Computed values

Within PBEsol+DMFT, a (110)-oriented surface of tetragonal Al₅Co₄Pt (space group P4/mmm) (slab thickness = 5.9 Å) is found to have an electronic heat capacity coefficient γ of 40.30 mJ/(mol K²).

monoclinic S₄SnV (space group P2₁/c) was studied in PBEsol+DMFT, where its electronic heat capacity coefficient γ equals 30.684 mJ/(mol K²).

tetragonal Cu₂Si₂Tb (space group I4/mmm) was studied in DFT-r2SCAN, where its energy above hull equals 0.0 meV/atom, its states at Fermi level equals 0.23 per eV per atom, its unenhanced Sommerfeld coefficient equals 2.75 mJ/(mol K²) and its density equals 7.29 g/cm³.

pyrite-type MgTe2 (space group Pa-3) was studied in DFT-PBEsol, where its mean linear thermal expansion coefficient at 300 K equals 13.15 10⁻⁶/K, its mean Grüneisen parameter at 300 K equals 1.208, its heat capacity at constant pressure at 300 K equals 72.75 J/(mol K) and its entropy at 298.15 K equals 121.95 J/(mol K).

Within r2SCAN+U, monoclinic lithium manganese silicate (Li₂MnSiO₄) (space group Pc) is found to have an isochoric heat capacity (50 K) of 13.6 J/(mol K), an isochoric heat capacity (100 K) of 44.0 J/(mol K), an isochoric heat capacity (200 K) of 102.4 J/(mol K), an isochoric heat capacity (298 K) of 137.6 J/(mol K), an isochoric heat capacity (600 K) of 178.4 J/(mol K) and an isochoric heat capacity (1000 K) of 191.2 J/(mol K).

YPd9Au2 (space group P4/mmm) was studied in DFT-r2SCAN, where its energy above hull equals 18 meV/atom, its cohesive energy equals 4.32 eV/atom, its states at Fermi level equals 0.92 per eV per atom, its unenhanced Sommerfeld coefficient equals 26.0 mJ/(mol K²), its density equals 12.39 g/cm³ and its formation energy with spin-orbit coupling equals -0.332 eV/atom.

Within r2SCAN+U+rVV10, TlSrMn2Br8 (space group P-3) is found to have an energy above hull of 166 meV/atom, a states at Fermi level of 0.81 per eV per atom, an unenhanced Sommerfeld coefficient of 22.9 mJ/(mol K²), a density of 4.29 g/cm³ and a formation energy with spin-orbit coupling of -1.235 eV/atom.

Within DFT-r2SCAN, monoclinic CrNa₃S₆Zr₂ (space group C2/m) is found to have an energy above hull of 35 meV/atom, a cohesive energy of 4.55 eV/atom, a states at Fermi level of 0.27 per eV per atom, an unenhanced Sommerfeld coefficient of 7.7 mJ/(mol K²) and a density of 3.48 g/cm³.

monoclinic Au₂Ba₄Zn (space group Cm) was studied in DFT-r2SCAN, where its energy above hull equals 34 meV/atom, its cohesive energy equals 2.84 eV/atom, its states at Fermi level equals 0.75 per eV per atom, its unenhanced Sommerfeld coefficient equals 12.39 mJ/(mol K²), its density equals 6.10 g/cm³ and its formation energy with spin-orbit coupling equals -0.491 eV/atom.

YAlTeO6 (space group P-31c) was studied in DFT-r2SCAN, where its isochoric heat capacity (50 K) equals 16.2 J/(mol K), its isochoric heat capacity (100 K) equals 52.2 J/(mol K), its isochoric heat capacity (200 K) equals 117.0 J/(mol K), its isochoric heat capacity (298 K) equals 158.4 J/(mol K), its isochoric heat capacity (600 K) equals 203.4 J/(mol K) and its isochoric heat capacity (1000 K) equals 216.0 J/(mol K).

Within DFT-r2SCAN, orthorhombic CoFe₅Hf₆ (space group Immm) is found to have an energy above hull of 48 meV/atom, a cohesive energy of 5.70 eV/atom, a states at Fermi level of 0.33 per eV per atom, an unenhanced Sommerfeld coefficient of 9.4 mJ/(mol K²), a density of 12.59 g/cm³ and a formation energy with spin-orbit coupling of -0.192 eV/atom.

Sc4PtGaO (space group Cmcm) was studied in DFT-r2SCAN, where its energy above hull equals 91 meV/atom, its cohesive energy equals 5.43 eV/atom, its states at Fermi level equals 0.59 per eV per atom, its unenhanced Sommerfeld coefficient equals 9.73 mJ/(mol K²), its density equals 6.04 g/cm³ and its formation energy with spin-orbit coupling equals -1.506 eV/atom.

Within DFT-PBEsol, monoclinic ordered Ge₀.₇₅Sn₀.₂₅O₂ (space group C2/m) is found to have a lowest optical phonon at the zone centre (negative if imaginary) of 134.2 cm⁻¹, a mean linear thermal expansion coefficient at 300 K of 5.374 10⁻⁶/K, a mean Grüneisen parameter at 300 K of 1.159, a heat capacity at constant pressure at 300 K of 53.79 J/(mol K) and an entropy at 298.15 K of 46.02 J/(mol K).

Within DFT-r2SCAN, Ti2PtZn (space group I4/mmm) is found to have an energy above hull of 64 meV/atom, a cohesive energy of 4.74 eV/atom, a states at Fermi level of 0.71 per eV per atom, an unenhanced Sommerfeld coefficient of 6.72 mJ/(mol K²), a density of 9.62 g/cm³ and a formation energy with spin-orbit coupling of -0.610 eV/atom.

Within DFT-r2SCAN, monoclinic C₄Ca₃Rh (space group C2/m) is found to have an energy above hull of 36 meV/atom, a cohesive energy of 5.54 eV/atom, a states at Fermi level of 0.27 per eV per atom, an unenhanced Sommerfeld coefficient of 5.04 mJ/(mol K²) and a density of 3.51 g/cm³.

cubic Co₃NiSe₄ (space group P4̄3m) was studied in DFT-r2SCAN, where its energy above hull equals 73 meV/atom, its cohesive energy equals 3.86 eV/atom, its states at Fermi level equals 0.33 per eV per atom, its unenhanced Sommerfeld coefficient equals 6.16 mJ/(mol K²) and its density equals 5.77 g/cm³.

Within PBEsol+DMFT, Heusler AlNi₂V is found to have an electronic heat capacity coefficient γ of 11.336 mJ/(mol K²). Measurements on it find a Sommerfeld coefficient of 14.168 mJ/(mol K²) (Heusler).

cubic CGaTi₃ (space group Pm3̄m) was studied in PET-OMAD-S (machine-learned potential), where its mean linear thermal expansion coefficient at 300 K equals 6.200 10⁻⁶/K, its mean Grüneisen parameter at 300 K equals 1.115, its heat capacity at constant pressure at 300 K equals 103.80 J/(mol K) and its entropy at 298.15 K equals 120.20 J/(mol K).

Within PBEsol+DMFT, tetragonal CdPd₂Pt (space group P4/mmm) (fixed PtPd₂In cell) is found to have an electronic heat capacity coefficient γ of 7.068 mJ/(mol K²).

Within DFT-r2SCAN, trigonal S₃Sc₂Y (space group P3̄m1) is found to have an energy above hull of 23 meV/atom, a cohesive energy of 5.65 eV/atom, a states at Fermi level of 0.49 per eV per atom, an unenhanced Sommerfeld coefficient of 6.96 mJ/(mol K²) and a density of 4.05 g/cm³.

A (001)-oriented surface of tetragonal Ru₄Sn₆Y (space group I4̄2m) (slab thickness = 4.9 Å) was studied in PBEsol+DMFT, where its electronic heat capacity coefficient γ equals 51.01 mJ/(mol K²).

Within PBEsol+DMFT, monoclinic CoCu₃ (space group C2/m) is found to have an electronic heat capacity coefficient γ of 32.288 mJ/(mol K²).

CoAu3Al4 (space group P-3m1) was studied in PBEsol+DMFT, where its electronic heat capacity coefficient γ equals 11.376 mJ/(mol K²).

Within DFT-r2SCAN, orthorhombic Al₂Ru (space group Cmcm) is found to have a lowest optical phonon at the zone centre (negative if imaginary) of 124.0 cm⁻¹, a mean linear thermal expansion coefficient at 300 K of 8.753 10⁻⁶/K, a mean Grüneisen parameter at 300 K of 1.802, a heat capacity at constant pressure at 300 K of 66.45 J/(mol K) and an entropy at 298.15 K of 69.21 J/(mol K). Measurements on Al2Ru (orthorhombic TiSi2 type, Fddd) find a heat capacity of 62.01 J/(mol K) (ceramic, 300 K, laser flash).

Within PBEsol+DMFT, tetragonal Mg₂Ru₂Sn (space group P4/mbm) is found to have an electronic heat capacity coefficient γ of 11.655 mJ/(mol K²).

tetragonal AsBaPRu₂ (space group I4mm) was studied in PBEsol+DMFT, where its electronic heat capacity coefficient γ equals 4.615 mJ/(mol K²).

Within PBEsol+DMFT, trigonal Co₃CuTi₂ (space group P3m1) (at 4.5 GPa) is found to have an electronic heat capacity coefficient γ of 43.770 mJ/(mol K²).

orthorhombic CY₃ (space group Immm) was studied in r2SCAN+rVV10, where its isochoric heat capacity (50 K) equals 29.2 J/(mol K), its isochoric heat capacity (100 K) equals 60.0 J/(mol K), its isochoric heat capacity (200 K) equals 84.0 J/(mol K), its isochoric heat capacity (298 K) equals 91.6 J/(mol K), its isochoric heat capacity (600 K) equals 97.6 J/(mol K) and its isochoric heat capacity (1000 K) equals 98.8 J/(mol K).

monoclinic ordered ScHf₀.₅Zr₀.₅As₂ (space group P2/m) was studied in DFT-r2SCAN, where its energy above hull equals 17 meV/atom, its cohesive energy equals 5.36 eV/atom, its states at Fermi level equals 0.42 per eV per atom, its unenhanced Sommerfeld coefficient equals 4.00 mJ/(mol K²), its density equals 6.78 g/cm³ and its formation energy with spin-orbit coupling equals -1.414 eV/atom.

amorphous W₀.₇₅Hf₀.₁₁Ni₀.₀₈Si₀.₀₆ was studied in DFT-r2SCAN (remark: a learned potential made the glass; some cells are partly ordered), where its states at Fermi level equals 0.68 per eV per atom and its bare Sommerfeld coefficient equals 1.9 ×10⁻⁴ k_B/K per atom.

cubic CaNpO₆Rb₂ (space group Fm3̄m) was studied in DFT-r2SCAN, where its energy above hull equals 90 meV/atom, its cohesive energy equals 4.97 eV/atom, its states at Fermi level equals 0.91 per eV per atom, its unenhanced Sommerfeld coefficient equals 21.4 mJ/(mol K²), its density equals 5.55 g/cm³ and its formation energy with spin-orbit coupling equals -2.540 eV/atom.

orthorhombic AlCu₆Ti₅ (space group Immm) ((010) biaxial strain, ε = +0.8%) was studied in PBEsol+DMFT, where its electronic heat capacity coefficient γ equals 72.34 mJ/(mol K²).